First-principles data

* MgMnGa4Se8 [C2], at 300 K: r2SCAN+rVV10 50% quantile of the κL-weighted phonon frequency distribution for a 100 nm grain size 45 cm^-1, 90% quantile of the κL-weighted phonon frequency distribution for a 100 nm grain size 92 cm^-1
* Fe2PaHfO8 [I-4m2]: HSE calculated band gap Eg 0.00 eV
* sanmartinite (zinc tungstate), -1% equibiaxial strain in (010): GAM electron effective mass m* 1.34 m0
* MnIrPtAl [I-4m2]: r²SCAN bulk modulus K 216 GPa
* TiRhNi2 [I4/mmm], cell parameters taken from TiRhCu2: MACE-MPA-0 (machine-learned potential) min. optical phonon freq. at Γ (imag. as negative) 113.6 cm^-1
* CsAuF6 [R-3m], +0.5% biaxial strain in the (0001) plane: r2SCAN+SOC volume per atom 18.7 Å³ per atom
* CsCrAs2O7 [P21/c]: r2SCAN+U volume per atom 15.2 Å³ per atom; vs expt.: volume = 15.05 Å³/atom (293 K, diffraction)
* TmNiGe [Pnma]: r²SCAN R at λ = 450 nm 40 %, R at λ = 550 nm 45 %, R at λ = 633 nm 49 %, R at λ = 650 nm 49 %
* ZnGaAlO4 [Imma], Ga on Zn's site, in the growth that favours it most: r2SCAN with HSE06 band edges formation energy at the VBM for charge state +1 -3.72 eV, formation energy at the VBM for charge state 0 1.33 eV
* UReC2 [Pnma]: r²SCAN G 145 GPa, elastic modulus 370 GPa, Poisson ratio 0.28, mass density 15.1 g/cm3, K 275 GPa, universal anisotropy index (5G_V/GR + KV/KR − 6) 0.10
* orthorhombic SrH2(001) on orthorhombic CaPtO3(010): r2SCAN+rVV10 with HSE06 band edges hole barrier from SrH2 into CaPtO3 1.67 eV, electron barrier from CaPtO3 into SrH2 2.77 eV
* HfWAu8 [Cmmm]: GGA-PBEsol volume per atom 17.1 Å³ per atom
* monoclinic Ta2O5(110) deposited on trigonal CaMg2N2(10-11): r2SCAN+rVV10 ideal work of separation (W_sep) 2.05 J m⁻², minimum atom–atom distance between film and substrate 1.85 Å, interface dipole 0.887 eV
* Ti3FePd2Al3 [P-62m]: r²SCAN heat of formation -0.54 eV/atom
* A15 iron: PBEsol+SOC D(E) averaged from about 0.2 eV below to about 0.2 eV above EF 1.165 states/eV per atom, largest orbital moment magnitude on any atom 0.052 Bohr magnetons
* RbK2CeCl6 [P21/c]: r2SCAN+U K quadrupolar coupling constant CQ (absolute value) 1.77 MHz, position of the highest-frequency peak in the potassium NQR spectrum 0.968 MHz